Computed values

tetragonal PaCe4O10 (I4/m) / r²SCAN / volume 13.5 Å³/atom
hexagonal YbNaSe2 (P6_3/mmc) / HSE / volume 25.1 Å³/atom; vs experiment: YbNaSe2 (R-3m): volume = 24.67 Å³/atom (298 K, diffraction)
orthorhombic SiS2 (Ibam), -1.5% uniaxial strain along [100] / HSE06+D3 / volume 25.9 Å³/atom; vs experiment: unstrained SiS2 (Ibam): volume = 24.96 Å³/atom (diffraction)
orthorhombic scandium(III) selenide (Sc2Se3) (Fddd), ε_biax = -2% in the (001) plane / PET-OMAD-S (machine-learned potential) / volume 22.5 Å³/atom